Calculated properties

With r2SCAN, we obtain for Hf3NbFe2 (No. 123) a magnitude of ms(Fe) with SOC of 1.23 μB. Calculations on amorphous GeAsTe (atomic ratio Ge:As:Te = 20:19:61) with r²SCAN+rVV10 (remark: a learned potential made the glass) yield a material density of 5.378 g/cm³, a modulus of elasticity of 22.714 GPa, an average atomic coordination of 2.650, an average bond distance of 2.653 Å and an energy of formation ΔEf of 0.080 eV per atom. With PBEsol, we obtain for Zr3AlC3 (No. 194) a net magnetization of 0.0 Bohr magnetons per atom. With HSE06, we obtain for Cu2BeSiTe4 (No. 82) a calculated direct gap Eg^dir of 1.78 eV, a calculated band gap with SOC of 1.27 eV, a D_calc of 5.57 g/cm³ and a ΔE vs. competing phases of -13 meV/atom. Calculations on ScTe2 (No. 12) with BEEF-vdW yield an electronic density of states near the Fermi level (within about 0.4 eV) of 0.387 states/eV per atom. With r²SCAN shifted to the HSE06 gap, we obtain for AgScP2O7 (No. 14) a photon energy at which the direct absorption coefficient reaches 1 μm⁻¹ of 5.97 eV, a calculated excess of the optical onset over the energy gap of 0.67 eV, a photon energy at which the direct absorption coefficient reaches 10 μm⁻¹ of 6.53 eV, a direct absorption coefficient at 589 nm of 0.00 per μm and a photovoltaic efficiency limit of a 0.5 μm film from direct optical transitions of 0.0 %. With HSE06, we obtain for the stillwellite-type barium borophosphate(11-20) surface (terminated by 2 O over BaP, 2 O and 2 B, from the bulk band edges) an E_vac − E_CBM of 0.3 eV. Calculations on MoZr2C3 (No. 156) with HSE06 yield an elastic stiffness coefficient c33 of 297.8 GPa, an elastic stiffness coefficient c44 of 34.80 GPa, a Poisson's ratio (Voigt–Reuss–Hill average) of 0.381, a polycrystalline longitudinal elastic wave velocity vl of 6.507 km s⁻¹, a S-wave velocity of the polycrystalline material of 2.856 km s⁻¹ and a Debye temperature from elastic constants of 390.2 K. Calculations on ZnO(10-10) covered by CaCrO4(110) with r²SCAN+rVV10 yield a work of separation W_sep of 0.719 J/m², a shortest nearest-neighbor distance across the interface of 1.99 Å and an interface dipole of -0.0443 eV. Calculations on Au5AgAl (No. 123) with PBEsol (remark: without LO-TO splitting) yield a highest phonon wavenumber at q = 0 (without LO–TO splitting) of 325 cm⁻¹. With PBEsol, we obtain for AgSnCl3 (No. 1) a length of lattice vector a of 4.233 Å, a b lattice parameter of 5.623 Å, a unit cell dimension c of 6.612 Å, a D_calc of 3.639 g/cm³ and a ⟨dNN⟩ of 2.557 Å. With r2SCAN, we obtain for SmRh6Ge4 (P-6m2) a plasma frequency of 3.13 eV, a root-mean-square Fermi velocity of 4.10 ×10⁵ m/s, a ρ0 × λ of 22.7 ×10⁻¹⁶ Ω m², a min. plasma freq. of 2.89 eV, an ωp,max of 3.55 eV and a resistivity × MFP along the best axis of 18.5 ×10⁻¹⁶ Ω m². With r²SCAN+U, we obtain for BaLa2Cr2TiO9 (Cmmm) a hydrostatic pressure coefficient of the energy gap of -7.3 meV/GPa, a calculated band-gap deformation potential dE_g/d ln V of 1.40 eV, a calculated logarithmic volume derivative of the minimum direct bandgap of 1.40 eV, a fractional change in magnetic moment per fractional change in volume of 0.23 and an incompressibility K of 191 GPa. Calculations on MgZnCdSeTe2 (No. 5) with r²SCAN+D3(BJ) yield a reciprocal of the direction-averaged inverse hole effective mass of 0.316 mₑ. Calculations on Pd4AuTe (No. 65) with r2SCAN yield an unscreened Drude ħω_p of 4.95 eV, a minimum unscreened ħω_p over polarizations of 4.59 eV, a Q_LSP (−ε′/ε″) at 633 nm of 0.34, a percentage of solar radiation absorbed by an opaque slab of 36 %, a luminous transmittance of a 10 nm thick film of 23 % and a spectral extent of optical hyperbolicity of 0.00 eV. With r²SCAN+rVV10 and r²SCAN, we obtain for 3R-molybdenum sulfide selenide (No. 160) a main Raman peak position of 296 cm⁻¹, a percent area of the most intense Raman band of 67, a Raman efficiency of the strongest peak of 3700 ×10⁻⁹ per cm per sr, a differential Raman cross section per unit volume summed over all lines of 5500 ×10⁻⁹ per cm per sr and an average high-frequency dielectric constant ε∞ of 12.62. Calculations on Mg2Pd2Pt4B (I4/mmm) with r2SCAN yield a volume per atom of 15 Å^3/atom. With r2SCAN, we obtain for CaAl2Se4 (No. 66) a bulk modulus of 38 GPa. Calculations on holes in HgCd2SeS2 (No. 36) with r²SCAN+SOC (remark: The undoped crystal's own electrons and holes change the coefficient by 10 μV/K or more up to 10¹⁸ per cm³ at 900 K, and the second set's often at heavier doping and lower temperature too. Those values hang on the gap, and on giving electrons and holes the same relaxation time. r2SCAN usually makes a gap too narrow. HSE06 gives these bands a gap of 1.34 eV) yield a thermopower S with 1e+18 carriers/cm³ at 300 K of 535 μV K⁻¹, a thermopower S with 1e+19 carriers/cm³ at 300 K of 340 μV K⁻¹, a thermopower S with 1e+20 carriers/cm³ at 300 K of 164 μV K⁻¹ and a thermopower S with 1e+21 carriers/cm³ at 300 K of 62 μV K⁻¹. Calculations on the germanium-gallium pair (Ge_Zr–Ga_Zr) in monoclinic zirconium dioxide (No. 14) with r2SCAN (remark: a level of Ga_Zr–Ge_Zr may be missing) yield a metastable (2-/1-) defect level above the top of the valence band of 3.47 eV and a metastable (3-/2-) defect level above the top of the valence band of 2.91 eV. Calculations on MgBAsO5 (No. 152) with HSE06 yield a calculated direct gap Eg,dir of 4.659 eV. As measured, CsCdInTe3 (C2/c) has a volume of 39.58 Å³/atom (293 K, diffraction). Calculations on CsCdInTe3 (No. 15) with r²SCAN+rVV10 yield a volume per atom of 40 Å^3/atom. With r2SCAN, we obtain for LaGaSn (No. 9) a N(EF) including spin-orbit coupling of 0.06 per eV per atom. With HSE06, we obtain for the vacancy-vacancy pair (Va_Ca–Va_Ca) in α-calcium fluoride (remark: the host may rearrange around v_Ca–v_Ca(0); the host may rearrange around v_Ca(0)) a binding energy ((Va_Ca–Va_Ca)^{0} formed from Va_Ca^{0} + Va_Ca^{0}, energy released on pairing) of 1.31 eV. Calculations on MgCdHg3S5 (No. 160) with r2SCAN yield a lowest zone-centre optic mode frequency (negative when imaginary) of 19.45 cm⁻¹. Calculations on the Sr2H3I(0001) surface (No. 164) (terminated by a half layer of I over Sr, from the bulk band edges) with HSE06 yield an E_vac − E_CBM of 2.2 eV. With HSE06, we obtain for MnPtBr6 (No. 148) (remark: doubtful: two programs disagree under PBEsol) a D_calc of 5.630 g/cm³. With r²SCAN+rVV10, we obtain for the In4GeSb2Te(101) surface (No. 121) (terminated by a half layer of Te over In) a half the trace of the surface stress tensor (tensile positive) of 0.5 N/m. With SCAN+rVV10, we obtain for Zr2N2Te (P63/mmc) (remark: doubtful: it includes the strain energy of another functional's geometry) a ΔEf of -1.7 eV per atom. With r2SCAN, we obtain for MgAg2Zn10 (No. 69) a CIELAB lightness of 91, a CIELAB a* of 0.00, a CIELAB yellow-blue coordinate b* of 0.00 and a CIE 1976 a,b chroma of 0.00. Calculations on Ga2SeS (No. 156) with HSE06+D3(BJ) yield a lowest zone-centre optic mode frequency (negative when imaginary) of 24.53 cm⁻¹. With r²SCAN+rVV10, we obtain for KBSe4 (No. 15) an effective mass of holes in the [101] direction of 0.60 mₑ, an effective mass of holes in the [10−1] direction of 1.4 mₑ and a hole effective mass along b of 7.5 mₑ.